First-principles data

We ran r2SCAN+U+rVV10 on MnRbI$_{2}$Br (I4cm, tetragonal) and found that its electron density-of-states effective mass is 1.5 mₑ, its effective conduction band density of states (300 K) is 4.6e+19 cm^-3, its energy difference from the first conduction band to the next with the same spin is 0.45 eV, its effective mass of a hole (m*$_{h}$) is 1.2 mₑ, its density-of-states mass m$_{d}$* for holes is 7.2 mₑ and its effective DOS N$_{v}$ (T = 300 K) is 4.8e+20 cm^-3.

When Ga$_{3}$Ca$_{2}$Si (Cm, monoclinic) is calculated with r²SCAN, the atomic volume is 20.8 Å3/atom.

When ZnVTi$_{2}$ (P4/mmm, tetragonal) is calculated with r²SCAN, the V$_{zz}$(Ti) is -0.03 ×10²¹ V/m², the V$_{zz}$(V) is 3.13 ×10²¹ V/m², the EFG asymmetry parameter η at the V site is 0.00, the absolute value of the nuclear quadrupole coupling constant of vanadium is 3.93 MHz, the highest V NQR frequency is 0.843 MHz and the V$_{zz}$(Zn) is -1.52 ×10²¹ V/m².

When Mn(SO$_{4}$)(OH)·2H$_{2}$O (P2$_{1}$/c, monoclinic) is calculated with r2SCAN+U+rVV10, the convex hull distance ΔE$_{hull}$ is 0.0 meV/atom and the ρ$_{calc}$ is 2.68 g/cm3.

When Ti2HfC (P63/mmc) is calculated with PBEsol, the lowest q = 0 optical phonon frequency ν$_{opt}$ (minus sign if imaginary) is 28.56 cm⁻¹, the ρ$_{ph}$(300 K) in the ab plane is 34.33 micro-ohm cm, the ρ$_{c}$ (phonon-limited, 300 K) is 66.31 micro-ohm cm, the λ is 0.414 and the electron MFP at 300 K is 5.027 nm.

We ran PBEsol on HgCsBrCl$_{2}$ (P2$_{1}$/m, monoclinic) and found that its orientationally averaged electronic relative permittivity ε$_{r}$,∞ is 2.866 and its orientationally averaged refractive index in the long-wavelength limit is 1.693.

We ran r2SCAN+U on ZrFe$_{2}$Sr$_{3}$O$_{9}$ (P$\bar{3}$m1, trigonal) and found that its CIE 1976 lightness is 42, its color coordinate a* is 11, its b* is -15 and its metric chroma C*$_{ab}$ is 19.

We ran r²SCAN on L10 HgPt and found that its Im ε$_{inter}$ at ħω = 0.5 eV is 14, its Im ε$_{inter}$ at ħω = 0.75 eV is 9.8, its Im ε$_{inter}$ at ħω = 1 eV is 8.9, its Im ε$_{inter}$ at ħω = 1.25 eV is 13, its Im ε$_{inter}$ at ħω = 1.5 eV is 15 and its Im ε$_{inter}$ at ħω = 2 eV is 14.

We ran r²SCAN on RhTi$_{3}$Zr$_{2}$ (R$\bar{3}$m, rhombohedral) and found that its 450 nm reflectance is 56 %, its 550 nm reflectance is 58 %, its 633 nm reflectance is 62 % and its 650 nm reflectance is 62 %.

We ran r²SCAN on Cu$_{3}$SbSe$_{4}$ (P$\bar{4}$3m, cubic) and found that its electronic DOS at the Fermi energy is 0.26 per eV per atom.

When vacancy-ordered double perovskite PtRb$_{2}$I$_{6}$ is calculated with r2SCAN+rVV10, the formation energy from the elements is -0.91 eV atom⁻¹.

When Lu (P63/mmc) is calculated with PBEsol, the atomic volume is 27.5 Å3/atom. Experiment gives it a volume of 29.50 Å³/atom (diffraction).